DFT results

Within r2SCAN+U, Ni$_3$VO$_4$(AsO$_4$) (C2/m) (at 300 kelvin) is found to have a cutoff frequency for 50% of the phonon heat transport of 73 cm⁻¹ and a cutoff frequency for 90% of the phonon heat transport of 145 cm⁻¹.
Ca$_3$IrN$_3$ (Cmcm) was studied in r²SCAN, where its maximum phonon frequency equals 764 cm⁻¹, its mean vibrational frequency equals 295 cm⁻¹, its Debye temperature θ$_D$ from the average phonon frequency equals 566 K, its widest gap in the phonon density of states equals 139 cm⁻¹, its zero-point energy correction equals 54.9 meV atom⁻¹ and its isochoric specific heat capacity (298 K) equals 0.407 J/g·K.
Within r2SCAN+rVV10, a film of V(110) on MoO$_3$(100) is found to have a closest atomic contact across the interface of 1.84 angstrom and an interfacial dipole of -1.58 eV.
Within r2SCAN+rVV10 with HSE06 band edges, a vacancy on the hydrogen sublattice (VH) in C$_{20}$H$_{10}$BF$_2$N$_3$S$_4$ (P-1) (Wyckoff 2i, at 0.34 0.01 0.49 in direct coordinates) is found to have a zero-phonon line energy E$_{ZPL}$ for capture of a hole by the defect with charge -1 of 1.67 eV, a Franck–Condon relaxation energy on hole trapping by the -1 charge state of 0.55 eV, an average phonon energy for hole capture in charge state -1 of 113 meV, a S (Huang–Rhys, lower bound) for h⁺ capture at q = -1 of 4.9, a crossing-point barrier for nonradiative multiphonon hole capture by the center in charge state -1 of 0.56 eV and an emission peak energy for radiative hole capture in charge state -1 of 1.11 eV.
Within r²SCAN, UFeSi (Pnma) (without spin polarization) is found to have a volume per atom of 15.0 Å3/atom. Experimentally, UFeSi (Pnma) has a volume of 16.23 Å³/atom (diffraction).
Within DD-RSH-CAM, silicon incorporated on the gallium sublattice (SiGa) in Sr$_3$Ga$_4$O$_9$ (P-1) (Wyckoff 2i, at 0.25 0.75 0.44 in direct coordinates) is found to have an E(+/0) - E$_{VBM}$ of 6.70 eV and an E$_{CBM}$ - E(+/0) of 0.06 eV.
La2PtZn7 (P-4m2) was studied in r²SCAN, where its DOS(E$_F$) equals 0.61 per eV per atom.
Ni$_9$Sn$_2$Ge (P4/mmm) was studied in r²SCAN, where its theoretical band gap E$_g$ equals 0.00 eV.
Within r²SCAN, S on Si's site next to Sn on Si's site in diamond cubic Si (Fd-3m) is found to have an E$_b$ (energy released on pairing) for $\mathrm{S_{Si}}^{2+}$ + $\mathrm{Sn_{Si}}^{0}$ → ($\mathrm{S_{Si}}$-$\mathrm{Sn_{Si}}$)$^{2+}$ of 0.45 eV, an E$_b$ (energy released on pairing) for $\mathrm{S_{Si}}^{+}$ + $\mathrm{Sn_{Si}}^{0}$ → ($\mathrm{S_{Si}}$-$\mathrm{Sn_{Si}}$)$^{+}$ of 0.37 eV and an E$_b$ (energy released on pairing) for $\mathrm{S_{Si}}^{0}$ + $\mathrm{Sn_{Si}}^{0}$ → ($\mathrm{S_{Si}}$-$\mathrm{Sn_{Si}}$)$^{0}$ of 0.32 eV.
Within r²SCAN, Mg2Co5B4 (Fmmm) is found to have a plasma frequency of 2.73 eV, a v$_F$,rms of 3.55 ×10⁵ m/s, a ρ·λ of 25.5 ×10⁻¹⁶ Ω m², a minimum plasma energy ħω_p of 1.75 eV, a max. plasma freq. of 3.42 eV and a resistivity × MFP along the best axis of 16.8 ×10⁻¹⁶ Ω m².
Within r2SCAN+rVV10, C₁₃H₁₁CoNO₆ (P1̄, triclinic) is found to have a μ_Co of 2.53 μB.
Within r²SCAN, La$_3$Ga$_5$NbO$_{14}$ (C2) is found to have an average atomic basin volume of lanthanum from Bader analysis of 18.9 Å3, an average atomic basin volume of gallium from Bader analysis of 8.4 Å3, an average atomic basin volume of niobium from Bader analysis of 10.6 Å3 and an average atomic basin volume of oxygen from Bader analysis of 14.0 Å3.
Within r2SCAN+rVV10 with HSE06 band edges, fluorine incorporated on the selenium sublattice (FSe) in 3R-InSe (site at 0 0 0.28, multiplicity 3, Wyckoff letter a) (remark: further charges may be stable) is found to have a zero-phonon line energy E$_{ZPL}$ for capture of a hole by the defect with charge -1 of 0.78 eV, a Franck–Condon relaxation energy on hole trapping by the -1 charge state of 0.29 eV, an average phonon energy for hole capture in charge state -1 of 15 meV, a crossing-point barrier for nonradiative multiphonon hole capture by the center in charge state -1 of 0.20 eV, an emission peak energy for radiative hole capture in charge state -1 of 0.49 eV and an emission FWHM at 300 K for hole capture in charge state -1 of 0.29 eV.
W$_2$MoTe$_2$S$_4$ (P3m1) was studied in HSE, where its clamped-ion dielectric permittivity ε(∞) equals 12.3, its real part of the refractive index equals 3.50, its optical birefringence equals 1.658, its sub-gap reflectivity R equals 0.309 and its α$_e$ equals 35.5 Å³ per formula unit.
Within r²SCAN, Sr$_2$PdPt$_4$Si$_3$ (P-4m2) is found to have a 400–700 nm absorption cross section per volume of a sphere in water in the small-particle limit of 24 μm²/μm³ and a 700–1350 nm absorption cross section per volume of a sphere in water in the small-particle limit of 6.3 μm²/μm³.
monoclinic BaCO$_3$ was studied in r²SCAN, where its electron effective mass equals 1.40 m0.
Within r2SCAN+rVV10, ZrWTe$_4$ (P-1) is found to have a D$_{calc}$ of 7.43 g/cm3, an energy relative to competing phases of 10 meV atom⁻¹, a crystal binding energy relative to isolated atoms of 4.64 eV atom⁻¹ and a DOS(E$_F$) of 0.15 per eV per atom.
Within r2SCAN+rVV10, a film of MoSi$_2$(101) on Pr$_2$O$_2$Te(101) is found to have a closest atomic contact across the interface of 2.96 angstrom and an interfacial dipole of 2.05 eV.
Sr₂ZrIrO₆ (Fm-3m) was studied in r²SCAN, where its free-carrier plasma energy without interband screening equals 2.17 eV, its lowest volume plasmon energy E$_p$ equals 1.05 eV, its above-plasmon transparency window width equals 2.23 eV, its α$_s$ (opaque sample) equals 80 %, its VLT (10 nm film) equals 96 % and its mean imaginary part of the interband dielectric function from 800 to 2500 nm equals 0.20.
Within GGA-PBEsol, Sc$_3$TiN$_3$ (31-1) (Cm) is found to have a surface energy of 1.46 J/m2.
Within r2SCAN+rVV10 with HSE06 band edges, the MgO(100)/BaO$_2$H$_2$(001) heterointerface is found to have a valence band offset of the film with respect to the substrate of 0.69 eV and a conduction band offset of the film with respect to the substrate of 0.90 eV.
Within r2SCAN+rVV10, AlOCl on WTe2 is found to have an interface binding energy of 12.6 meV/Å^2, an interfacial distance of 3.68 angstrom and an interfacial dipole of -0.119 eV.
Within r²SCAN, MnTiVSe$_4$ (Cm) is found to have a stiffness coefficient c$_{46}$ of -1.0 GPa.
Within r²SCAN, Pd6Cu2Zn (C2/m) is found to have a distance between the nearest palladium and zinc atoms of 2.58 angstrom and a distance between the nearest palladium and copper atoms of 2.62 angstrom.